* La2MnSb4 (space group P-4m2): r2SCAN net magnetization 0.65 μB/atom
* LaMnS3 (space group Pnma): r2SCAN net magnetization 0.00 μB/atom
* Li2Ba2CdTe2SeF2 (space group #44): r2SCAN net magnetization 0.00 μB/atom
* Tl2Si2O7 (space group #14): r2SCAN net magnetization 0.00 μB/atom
* TiSTe (space group P-6m2): r2SCAN+rVV10 net magnetization 0.02 μB/atom
* Mn2Fe2HfZrSi4 (space group C222): AM05 net magnetization 0.75 μB/atom
* CuNbTe2 (space group #186): rev-vdW-DF2 net magnetization 0.00 μB/atom
* VCrTi2Ta2C6 (space group #5): PBEsol (remark: doubtful: it relaxed to a cell whose proportions differ from the given one's by over 8%) net magnetization 0.07 μB/atom
* TaMn2 Laves phase: PBEsol (remark: the magnetic order is undecided) net magnetization 0.00 μB/atom
* green phase BaTm2CuO5: BLYP (remark: in its own antiferromagnetic order; 4f moments left out) net magnetization 0.00 μB/atom
* Sr2CrNbO6 (space group #12), spins ferromagnetic: HSE06 net magnetization 0.30 μB/atom
* Co4NiPt4Cu (space group #8), at 1.5 GPa: HSE12s net magnetization 1.09 μB/atom
* ZnCo2MnO4 (space group #26): r2SCAN+U net magnetization 0.12 μB/atom
* Sc2Mn3Si (space group #194): r2SCAN net magnetization 0.47 μB/atom
* Ca2PF (space group Pnma): HSE06 net magnetization 0.00 μB/atom
* iron platinum (FePt) (space group #129): PBEsol net magnetization 1.52 μB/atom; vs measured: FePt (P4/mmm): net moment 1.7 μB/atom
* LiPuS2 (space group #166): r2SCAN net magnetization 1.25 μB/atom
* Zr12Ta5C16O2 (space group P-3m1): r2SCAN net magnetization 0.00 μB/atom
* RbTm5S8 (space group #12): r2SCAN+rVV10 (remark: 4f moments left out) net magnetization 0.00 μB/atom
* Cr2Pt8P (space group P4/mmm): r2SCAN net magnetization 0.56 μB/atom
* CsPt4SiTe2 (space group #123): r2SCAN net magnetization 0.00 μB/atom
* Ti2N2F (space group #139): PBEsol net magnetization 0.00 μB/atom
* KTl2VCl5 (space group #71): r2SCAN+U+rVV10 net magnetization 0.00 μB/atom
* Cu3O4 (space group #141): r2SCAN+U net magnetization 0.43 μB/atom